DFT results

At the r2SCAN meta-GGA level, MgPdSn (space group F-43m) shows a G-modulus of 30.7 GPa, a Young's modulus of 82.5 GPa, a lateral contraction ratio ν of 0.34, a mass density of 6.63 g/cm³, a bulk modulus under hydrostatic loading of 86.9 GPa and a universal anisotropy factor AU of 0.01. According to r2SCAN meta-GGA, Sr₂AuN (space group Cmcm, No. 63) has a G-modulus of 24.9 GPa, a Young's modulus of 64.5 GPa, a lateral contraction ratio ν of 0.29, a mass density of 6.83 g/cm³, a bulk modulus under hydrostatic loading of 51.6 GPa and a universal anisotropy factor AU of 0.25. According to r2SCAN meta-GGA, MgZnAl (space group P6̄2m, No. 189) has a G-modulus of 30.7 GPa, a Young's modulus of 80.0 GPa, a lateral contraction ratio ν of 0.30, a mass density of 3.69 g/cm³, a bulk modulus under hydrostatic loading of 68.0 GPa and a universal anisotropy factor AU of 0.24. At the r2SCAN meta-GGA level, MgBe2S3 (space group Cc) shows a G-modulus of 43.0 GPa, a Young's modulus of 110 GPa, a lateral contraction ratio ν of 0.28, a mass density of 2.27 g/cm³, a bulk modulus under hydrostatic loading of 81.4 GPa and a universal anisotropy factor AU of 0.60. According to GGA-PBEsol, D019 WIr3 (space group P63/mmc) has a G-modulus of 214 GPa and a Young's modulus of 543 GPa. At the r2SCAN meta-GGA level, BaPr₂In₂O₇ (space group P4₂/mnm, No. 136) shows a G-modulus of 59.2 GPa, a Young's modulus of 156 GPa, a lateral contraction ratio ν of 0.31, a mass density of 6.96 g/cm³, a bulk modulus under hydrostatic loading of 139 GPa and a universal anisotropy factor AU of 0.05. According to r2SCAN meta-GGA, Ag₅Al₇ (space group Pmm2, No. 25) has a G-modulus of 30.1 GPa, a Young's modulus of 82.1 GPa, a lateral contraction ratio ν of 0.36, a mass density of 6.15 g/cm³, a bulk modulus under hydrostatic loading of 100 GPa and a universal anisotropy factor AU of 0.64. At the r2SCAN+rVV10 level, Mo2TeS3 (space group P3m1) shows a G-modulus of 37.7 GPa, a Young's modulus of 91.8 GPa, a lateral contraction ratio ν of 0.22, a mass density of 5.84 g/cm³, a bulk modulus under hydrostatic loading of 41.0 GPa and a universal anisotropy factor AU of 4.3. According to r2SCAN meta-GGA, Ti₃Mo₃B₄ (space group Amm2, No. 38) has a G-modulus of 194 GPa and a Young's modulus of 463 GPa. At the r2SCAN meta-GGA level, La₂Ru₂GaSn (space group Cm, No. 8) shows a G-modulus of 35.6 GPa, a Young's modulus of 91.8 GPa, a lateral contraction ratio ν of 0.29, a mass density of 8.08 g/cm³, a bulk modulus under hydrostatic loading of 71.8 GPa and a universal anisotropy factor AU of 1.1. At the r2SCAN+U level, chromium(IV) oxide (CrO₂) (space group Pbcn, No. 60) shows a G-modulus of 125 GPa and a Young's modulus of 317 GPa. According to r2SCAN+rVV10, arsenopyrite-type FeAsTe has a G-modulus of 102 GPa and a Young's modulus of 240 GPa. At the r2SCAN+rVV10 level, Rb3Ce2SnS6 (space group C2/m) shows a G-modulus of 23.1 GPa, a Young's modulus of 58.9 GPa, a lateral contraction ratio ν of 0.27, a mass density of 4.08 g/cm³, a bulk modulus under hydrostatic loading of 42.9 GPa and a universal anisotropy factor AU of 0.87. Experiment gives Ti5Si3 (P63/mcm) a shear modulus of 96 GPa (single crystal, Hill average of elastic constants measured by resonance) and a Young's modulus of 268 GPa (nanoindentation). At the GGA-PBEsol level, pentatitanium trisilicide (Ti₅Si₃) (space group I4/mcm, No. 140) shows a G-modulus of 80 GPa and a Young's modulus of 204 GPa. According to r2SCAN meta-GGA, ErIrGa (space group Pnma, No. 62) has a G-modulus of 37.6 GPa, a Young's modulus of 103 GPa, a lateral contraction ratio ν of 0.38, a mass density of 12.9 g/cm³, a bulk modulus under hydrostatic loading of 139 GPa and a universal anisotropy factor AU of 1.0. At the r2SCAN meta-GGA level, Rb₂LiCoH₆ (space group P3̄m1, No. 164) shows a G-modulus of 12.4 GPa, a Young's modulus of 30.7 GPa, a lateral contraction ratio ν of 0.24, a mass density of 2.90 g/cm³, a bulk modulus under hydrostatic loading of 19.5 GPa and a universal anisotropy factor AU of 2.5. At the r2SCAN meta-GGA level, FeRh3 (space group I4/mmm) shows a G-modulus of 119 GPa, a Young's modulus of 307 GPa, a lateral contraction ratio ν of 0.29, a mass density of 11.2 g/cm³, a bulk modulus under hydrostatic loading of 242 GPa and a universal anisotropy factor AU of 0.82. At the r2SCAN+rVV10 level, La₄IrSe₂S (space group P2/m, No. 10) shows a G-modulus of 33.9 GPa, a Young's modulus of 87.9 GPa, a lateral contraction ratio ν of 0.29, a mass density of 7.08 g/cm³, a bulk modulus under hydrostatic loading of 70.2 GPa and a universal anisotropy factor AU of 0.67. According to r2SCAN meta-GGA, HgCd(SeCN)₄ (space group I4̄, No. 82) has a G-modulus of 3.5 GPa, a Young's modulus of 9.2 GPa, a lateral contraction ratio ν of 0.31, a mass density of 3.79 g/cm³, a bulk modulus under hydrostatic loading of 6.1 GPa and a universal anisotropy factor AU of 2.6. According to r2SCAN+rVV10, ZnAl₂GeSb₄ (space group P222₁, No. 17) has a G-modulus of 32 GPa and a Young's modulus of 81 GPa. According to r2SCAN meta-GGA, Ti3GeO8 (space group P2/m) has a G-modulus of 126 GPa and a Young's modulus of 321 GPa. At the r2SCAN meta-GGA level, Tl3BS3 (space group P21/m) shows a G-modulus of 6.5 GPa, a Young's modulus of 17.3 GPa, a lateral contraction ratio ν of 0.33, a mass density of 6.57 g/cm³, a bulk modulus under hydrostatic loading of 16.4 GPa and a universal anisotropy factor AU of 1.2. According to r2SCAN meta-GGA, Pt₂Cu₁₃ (space group P1̄, No. 2) has a G-modulus of 54 GPa and a Young's modulus of 147 GPa. According to r2SCAN+rVV10, Li₂C₂O₄·10H₂O (space group P1̄, No. 2) has a G-modulus of 10 GPa and a Young's modulus of 26 GPa.